Calculated properties

Q: What does r2SCAN+rVV10 give for MgHg2MnTe4 [No. 121]?
A: The volume per atom is 33 A^3/atom.

In the lab, Ag3In (Pm-3m) shows a volume of 17.79 Å³/atom (diffraction).
Q: What does DFT-r2SCAN give for alpha′-Ag3In?
A: The volume per atom is 18 A^3/atom.

Task: estimate the r2SCAN+rVV10 result for trisodium thioantimonite [No. 160].
Answer: volume per atom 26 A^3/atom

Q: What does r2SCAN+U+rVV10 give for Rb4Fe3Cl12 [No. 166]?
A: The volume per atom is 25 A^3/atom.